Li2 Mg1 Si1 Te4 (I-42m) by vdW-DF-cx -> volume 30.8 Å³/atom
Ta (Im-3m) by PET-MAD-S 1.6 (machine-learned potential) -> volume 18.1 Å³/atom; vs lab value: volume 18.01 Å³/atom (diffraction)
Ba1 Ge2 Li2 Mg2 (R-3m) by r2SCAN -> volume 22.8 Å³/atom; vs lab value: volume 22.88 Å³/atom (298 K, diffraction)
KCN (potassium cyanide) (Cc), at 1 GPa by PET-MAD-S 1.6+D3(BJ) (machine-learned potential) (remark: doubtful: it relaxed to a cell whose proportions differ from the given one's by over 8%) -> volume 20.8 Å³/atom